Calculated properties

HSE06+D3(BJ) predicts that ordered Sb2STe0.5Se1.5 (Pm, #6) has a calculated VBM–CBM gap of 0.55 eV.
the Bethe-Salpeter equation (on r2SCAN's bands) predicts that YAgBi22Al8O48 (Pm, #6) has a Bethe-Salpeter binding energy Eb of the first singlet exciton of 0.525 eV and a singlet–triplet energy gap ΔEST of 162.1 meV.
r2SCAN gives Fe3Co2Ir4 (C2/m, #12) a zz component of the Co electric-field-gradient tensor in its principal axis system of -3.32 ×10²¹ V/m², a size of the Co NMR quadrupolar coupling CQ of 33.7 MHz and a max. NQR freq. (Co) of 7.15 MHz.
r2SCAN+rVV10 predicts that SrPb2O2I2 (C2/m, #12) (+1% (001) biaxial strain) has a mean atomic volume of 28.5 Å³/atom.
r2SCAN predicts that SrTiGeO5 (P2_1/c, #14) (at T = 600 K) has a percentage ratio of third-order to harmonic forces under classical thermal sampling of 22, a four-phonon percentage of the total scattering rate of heat-carrying phonons of 14 and a tunnelling contribution as a percentage of thermal conductivity of 38.
BEEF-vdW predicts that RhRu7 (Fm-3m) has a calculated VBM–CBM gap of 0.00 eV.
r2SCAN gives Ag3VSe2S2 (Cmm2, #35) a Kurtz–Perry effective second-harmonic generation coefficient dKP of 6.88 pm/V, a maximum SHG coefficient d for parallel pump and harmonic polarizations of 12.8 pm/V and a Miller δ of 0.058 pm/V.
r2SCAN predicts that BaGa2Sb2O7 (R32) has a calculated direct band gap of 3.85 eV and a calculated energy gap including spin-orbit interaction of 3.66 eV.
r2SCAN+rVV10 gives the monoclinic Al2O3(100)/orthorhombic KCuO2(010) interface a W_sep of 0.351 J/m2, a d_min (film–substrate) of 2.85 Å and an interfacial dipole energy of 0.651 eV.
r2SCAN+U predicts that La2NiRuO6 (P2_1/c, #14) has a bulk modulus B0 of 167 GPa.
PBEsol predicts that a sheet of GeSb2Te4 (-1% uniaxial strain along a shortest lattice vector) (remark: doubtful) has an ionization energy of 4.98 eV.
r2SCAN+SOC predicts that ScIr3Si7 (R-3c, #167) (remark: The undoped crystal's own electrons and holes change the coefficient by 10 μV/K or more up to 10²⁰ per cm³ at 300 K, up to 10²⁰ at 600 K and up to 10²⁰ at 900 K, and the second set's often at heavier doping and lower temperature too. Those values, of which some even have their sign reversed, hang on the overlap, and on giving electrons and holes the same relaxation time. HSE06 gives these bands no gap) has a Seebeck tensor component Saa at 300 K without doping of -51 uV/K, a Seebeck tensor component Saa at 600 K without doping of -51 uV/K, a Seebeck tensor component Saa at 900 K without doping of -24 uV/K, a c-axis Seebeck coefficient αc (undoped, T = 300 K) of -16 uV/K, a c-axis Seebeck coefficient αc (undoped, T = 600 K) of -12 uV/K and a c-axis Seebeck coefficient αc (undoped, T = 900 K) of -3 uV/K.
r2SCAN+rVV10 shifted to the HSE06 gap predicts that C8H8N2O2 (P-1, #2) has a direct absorption edge (α = 1 μm⁻¹) of 3.96 eV, a calculated absorption threshold measured from the band-gap energy of 0.02 eV, a direct absorption edge (α = 10 μm⁻¹) of 4.16 eV, a linear absorption coefficient (direct transitions, 589 nm) of 0.00 per μm and a limiting efficiency of a 0.5-micrometre-thick solar cell based on the direct absorption spectrum of 0.0 %.
r2SCAN+D3(BJ) predicts that SbO2 (antimony dioxide) (C2/m, #12) has a mean atomic volume of 14.6 Å³/atom. When SbO2 (Pna21) is measured, the volume is 12.90 Å³/atom (diffraction).
HSE06 gives La3Ga5SnO14 (P321) a calculated VBM–CBM gap of 5.18 eV. Experiment gives it a band gap of 4.6 eV (langasite family).
r2SCAN gives GaS (gallium monosulfide) (Pnnm, #58) a Ga 4s PDOS per atom integrated over occupied states of 1.0, a DOS-weighted average of E − E_VBM over occupied Ga 4s states of -6.85 eV, a Ga 4p PDOS per atom integrated over occupied states of 1.7, a S 3p PDOS per atom integrated over occupied states of 4.6 and a DOS-weighted average of E − E_VBM over occupied S 3p states of -3.10 eV.
r2SCAN gives α-elemental boron (R-3m, #166) (under uniaxial strain of +2.25% in the [11-20] direction) a mean atomic volume of 7.3 Å³/atom. Experiment gives unstrained B (R-3m) a volume of 7.32 Å³/atom (diffraction).
r2SCAN gives Nb5Ga3 (I4/mcm, #140) a Nb-projected mean phonon frequency of 170 1/cm and a Ga-projected mean phonon frequency of 192 1/cm.
r2SCAN predicts that Ti5NbRh6 (Immm, #71) has an ωp of 3.40 eV, a Fermi velocity vF (rms) of 3.71 ×10⁵ m/s, a λ × ρ0 of 18.6 ×10⁻¹⁶ Ω m², a lowest Drude plasma frequency of 3.15 eV, a largest principal plasma frequency of 3.59 eV and a best-axis ρλ of 15.4 ×10⁻¹⁶ Ω m².
r2SCAN gives KV4O8 (I4/m) an E_f of -2.62 eV per atom.
r2SCAN predicts that SrGeF6 (strontium hexafluorogermanate) (R-3, #148) has a mean atomic volume of 15.0 Å³/atom.
r2SCAN predicts that Sr2ScO3Cl (P4/nmm, #129) has a mean atomic volume of 16.8 Å³/atom.
r2SCAN predicts that LaHf2CuP4 (Cmcm, #63) has a ρλ along the worst axis of 77.5 ×10⁻¹⁶ Ω m².
PBEsol gives Li2O (dilithium oxide) (P4_2/mnm, #136) (-3.6% (110) biaxial strain) a lowest ω_opt(Γ) (< 0 if imaginary) of 119.2 1/cm, a mean high-frequency relative permittivity of 3.068 and a long-wavelength refractive index n∞ averaged over polarisation directions of 1.752. As measured, unstrained Li2O (Fm-3m) has an electronic permittivity of 2.68 (infrared reflectivity) and a refractive index of 1.644 (at 589 nm, handbook value).
r2SCAN predicts that ordered AlP0.5As0.5 (P3m1, #156) (under 2 GPa) has a mean atomic volume of 21.2 Å³/atom.
r2SCAN gives Lu2Rh5B4 (Fmmm, #69) a mean atomic volume of 13.2 Å³/atom.
r2SCAN and HSE06 predicts that monoclinic ytterbium oxide hydroxide has a static relative permittivity of 15.8.
PET-OMAD-S+D3(BJ) (machine-learned potential) predicts that ordered Cu2MgSi0.5Ge0.5Se1.5S2.5 (Cm, #8) has a mean atomic volume of 19.1 Å³/atom.
r2SCAN+rVV10 with HSE06 band edges predicts that the Mn5Si3-type Ti5Si3(10-10)/wolframite-type ZnWO4(110) interface (remark: this method failed a lab check: a barrier's change between two metals on one substrate) has an n-type Schottky barrier of 0.32 eV and a p-type Schottky barrier of 4.03 eV.
r2SCAN gives TiRh5Si (P4/mmm, #123) a partial DOS of Ti 3d states at EF per eV and Ti atom of 0.62, a partial DOS of Rh 4d states at EF per eV and Rh atom of 0.68 and a partial DOS of Si 3p states at EF per eV and Si atom of 0.26.
r2SCAN+U gives Pr4V5Si4O22 (P-1) an O 2p PDOS per atom integrated over occupied states of 5.0 and a DOS-weighted average of E − E_VBM over occupied O 2p states of -4.88 eV.
r2SCAN predicts that C13H11FO4 (P-1, #2) has a bandgap (r2SCAN, SOC not included) of 2.86 eV.